First-principles data

1. Zr₂Ni in Pnma, no. 62: r2SCAN meta-GGA energy above hull 34 meV/atom, cohesive energy 5.62 eV/atom, states at Fermi level 0.73 per eV per atom, unenhanced Sommerfeld coefficient 5.16 mJ/(mol K²), density 7.02 g/cm³ [experimental value: Zr2Ni (I4/mcm): density 7.234 g/cm³ (single crystal, 293 K); Zr2Ni (I4/mcm): Sommerfeld coefficient 18 mJ/(mol K²) (at a low temperature, by calorimetry)]
2. CaTi₈S₁₆ in P3̄m1, no. 164: r2SCAN+rVV10 energy above hull 0.0 meV/atom, cohesive energy 5.26 eV/atom, states at Fermi level 0.43 per eV per atom, unenhanced Sommerfeld coefficient 25.2 mJ/(mol K²), density 3.08 g/cm³
3. BaPt2Al in R-3m: r2SCAN meta-GGA energy above hull 38 meV/atom, cohesive energy 5.21 eV/atom, states at Fermi level 0.37 per eV per atom, unenhanced Sommerfeld coefficient 3.44 mJ/(mol K²), density 9.79 g/cm³, formation energy with spin-orbit coupling -0.924 eV/atom
4. Sc₄Ag₂ZnGa in R3̄m, no. 166: r2SCAN meta-GGA energy above hull 18 meV/atom, cohesive energy 3.68 eV/atom, states at Fermi level 0.64 per eV per atom, unenhanced Sommerfeld coefficient 12.16 mJ/(mol K²), density 5.69 g/cm³
5. SrAgIn in Pnma, no. 62: r2SCAN meta-GGA energy above hull 16 meV/atom, cohesive energy 2.80 eV/atom, states at Fermi level 0.40 per eV per atom, unenhanced Sommerfeld coefficient 2.82 mJ/(mol K²), density 6.33 g/cm³
6. Ba₅Ga₂Si₂ in Ima2, no. 46: r2SCAN meta-GGA energy above hull 111 meV/atom, cohesive energy 3.18 eV/atom, states at Fermi level 0.47 per eV per atom, unenhanced Sommerfeld coefficient 10.08 mJ/(mol K²), density 4.45 g/cm³
7. cubic CsHgCl₃ in Pm3̄m, no. 221: r2SCAN+rVV10 energy above hull 7 meV/atom, cohesive energy 2.59 eV/atom, states at Fermi level 0.04 per eV per atom, unenhanced Sommerfeld coefficient 0.45 mJ/(mol K²), density 4.96 g/cm³, formation energy with spin-orbit coupling -1.489 eV/atom
8. MnAu₄Ga in P1̄, no. 2: r2SCAN meta-GGA energy above hull 53 meV/atom, cohesive energy 3.47 eV/atom, states at Fermi level 0.30 per eV per atom, unenhanced Sommerfeld coefficient 4.26 mJ/(mol K²), density 14.85 g/cm³, formation energy with spin-orbit coupling -0.189 eV/atom
9. RbFeUS₃ in Cmcm, no. 63: r2SCAN meta-GGA energy above hull 0.0 meV/atom, cohesive energy 4.75 eV/atom, states at Fermi level 0.35 per eV per atom, unenhanced Sommerfeld coefficient 4.98 mJ/(mol K²), density 5.19 g/cm³, formation energy with spin-orbit coupling -1.459 eV/atom
10. Mn₂PdPt₃ in Pmc2₁, no. 26: r2SCAN meta-GGA energy above hull 7 meV/atom, cohesive energy 5.16 eV/atom, states at Fermi level 0.43 per eV per atom, unenhanced Sommerfeld coefficient 6.12 mJ/(mol K²), density 14.9 g/cm³, formation energy with spin-orbit coupling -0.540 eV/atom
11. Nb5Co in Cmmm: r2SCAN meta-GGA energy above hull 49 meV/atom, cohesive energy 6.15 eV/atom, states at Fermi level 0.89 per eV per atom, unenhanced Sommerfeld coefficient 12.66 mJ/(mol K²), density 8.60 g/cm³
12. Al5Si in Cmmm: r2SCAN meta-GGA energy above hull 96 meV/atom, cohesive energy 3.68 eV/atom, states at Fermi level 0.36 per eV per atom, unenhanced Sommerfeld coefficient 5.10 mJ/(mol K²), density 2.91 g/cm³
13. YNiSn in Pnma, no. 62: r2SCAN meta-GGA energy above hull 0.0 meV/atom, cohesive energy 4.72 eV/atom, states at Fermi level 0.52 per eV per atom, unenhanced Sommerfeld coefficient 3.69 mJ/(mol K²), density 7.28 g/cm³, formation energy with spin-orbit coupling -0.709 eV/atom
14. CrIrPd₂ in P4/mmm, no. 123: r2SCAN meta-GGA energy above hull 152 meV/atom, cohesive energy 4.74 eV/atom, states at Fermi level 1.08 per eV per atom, unenhanced Sommerfeld coefficient 10.16 mJ/(mol K²), density 13.18 g/cm³, formation energy with spin-orbit coupling -0.041 eV/atom
15. SrCaPd2 in Fm-3m: r2SCAN meta-GGA energy above hull 70 meV/atom, cohesive energy 3.59 eV/atom, states at Fermi level 0.34 per eV per atom, unenhanced Sommerfeld coefficient 3.20 mJ/(mol K²), density 6.01 g/cm³
16. FeIr₂Al₄ in R3̄m, no. 166: r2SCAN meta-GGA energy above hull 23 meV/atom, cohesive energy 5.50 eV/atom, states at Fermi level 0.35 per eV per atom, unenhanced Sommerfeld coefficient 5.74 mJ/(mol K²), density 8.89 g/cm³, formation energy with spin-orbit coupling -0.733 eV/atom